DFT results

## Mg2Zr3Sn3N [P63/mcm]
r2SCAN results
E_f: -0.70 eV/atom

## Bi2SeO6 [Ccce]
SevenNet-0 (machine-learned potential) results
E_f: -1.06 eV/atom

## Sr2GaAlTe5 [Cmc21, no. 36]
r2SCAN+rVV10 results
E_f: -1.11 eV/atom

## TiAl [Pnma]
BEEF-vdW results
E_f: -0.39 eV/atom
measured: TiAl (P4/mmm): formation enthalpy = -70.2 kJ/mol

## NaPdF4 [P21/c, no. 14]
r2SCAN results
E_f: -2.03 eV/atom

## monoclinic Cu2SiS3 [Cc, no. 9]
LDA results
remark: doubtful: it includes the strain energy of another functional's geometry
E_f: -0.58 eV/atom

## Ba6MgAl2 [Immm, no. 71]
r2SCAN results
E_f: -0.08 eV/atom

## CaAg2F8 [I422, no. 97]
r2SCAN results
E_f: -2.04 eV/atom

## Al10As8BiP [P-4, no. 81]
PBEsol results
E_f: -0.37 eV/atom

## U4Ir7Be6 [Im-3m, no. 229]
r2SCAN results
E_f: -0.48 eV/atom

## Zr5Al3P [P63/mcm, no. 193]
r2SCAN results
E_f: -0.71 eV/atom

## CsRu2As2 [I4/mmm, no. 139]
r2SCAN results
E_f: -0.50 eV/atom

## Ga2Al2As3Sb [C2, no. 5]
HSE06 results
E_f: -0.45 eV/atom

## MnNi3Ge2 [P21/m, no. 11]
r2SCAN results
E_f: -0.27 eV/atom

## Be2SbI [I-42d]
HSE06+D3 results
E_f: 0.02 eV/atom

## Rb2ThPuS4 [P2/m]
r2SCAN+rVV10 results
E_f: -1.97 eV/atom

## Na4HgSb2 [R-3m]
PBEsol results
E_f: -0.34 eV/atom

## CaIn2Bi [P4mm, no. 99]
r2SCAN+rVV10 results
E_f: -0.47 eV/atom

## CdGa2GeO6 [C2/c, no. 15]
r2SCAN+D3(BJ) results
remark: doubtful: it includes the strain energy of another functional's geometry
E_f: -1.83 eV/atom

## Li4MoO5 [P-1, no. 2]
r2SCAN results
E_f: -2.29 eV/atom

## KIn4Cl5 [Immm, no. 71]
HSE06 results
E_f: -1.08 eV/atom

## PtPd5 [P-6m2, no. 187]
HSE06 results
remark: doubtful: it includes the strain energy of another functional's geometry
E_f: 0.04 eV/atom

## Pt2SSe [P-4m2]
rSCAN results
remark: doubtful: it includes the strain energy of another functional's geometry
E_f: -0.45 eV/atom

## Pb3Ga3TaSi2O14 [P321]
r2SCAN results
E_f: -2.31 eV/atom